Computed values

At the LDA level, Al2Si2S3O3 (space group P1, No. 1) shows a volume of 14.0 Å³/atom.

At the r2SCAN level, KY(BH4)4 (space group Cmcm, No. 63) shows a volume of 11.4 Å³/atom.

According to MACE-MPA-0 (machine-learned potential), YLuTa2N4 (space group P-3m1, No. 164) ((1,1) superlattice) has a volume of 11.7 Å³/atom.

According to r2SCAN+rVV10, wurtzite AlSb (space group P63mc) has a volume of 29.2 Å³/atom. In the lab, AlSb (F-43m) shows a volume of 28.86 Å³/atom (diffraction).

At the r2SCAN level, InGaS2 (space group Pmn2_1, No. 31) shows a volume of 22.9 Å³/atom.

At the r2SCAN level, a randomly mixed alloy of La3Ir0.875Nb0.125O7 (space group Cmcm, No. 63) shows a volume of 14.6 Å³/atom.

At the r2SCAN level, Mg4ZnS5 (space group R-3m, No. 166) shows a volume of 17.3 Å³/atom.

At the LDA+U level, ZnCdTe2 (space group Pmc2_1, No. 26) shows a volume of 29.9 Å³/atom.

At the PBEsol level, LaAgCdAs2 (space group P3m1, No. 156) shows a volume of 23.4 Å³/atom.

At the r2SCAN level, PdCu8 (space group I4/mmm, No. 139) shows a volume of 11.9 Å³/atom.

According to PBEsol, Mo4Pt3Rh (space group Cmm2) has a volume of 14.7 Å³/atom.

At the LDA level, PtPd2Cd (space group P4/mmm) shows a volume of 15.1 Å³/atom.

At the r2SCAN level, La2NiGa4Sn2 (space group I4/mmm, No. 139) shows a volume of 21.7 Å³/atom.

At the r2SCAN level, Sr5Hg2 (space group C2/c) shows a volume of 42.6 Å³/atom.

According to r2SCAN+rVV10, C12H22CdCl2N4S2 (space group P-1, No. 2) has a volume of 10.4 Å³/atom. When C12H22CdCl2N4S2 (P-1) is measured, the volume is 10.82 Å³/atom (293 K, diffraction).

According to r2SCAN, ZrCl4 (space group P2/c, No. 13) has a volume of 29.4 Å³/atom. Experimentally, it has a volume of 27.82 Å³/atom (diffraction).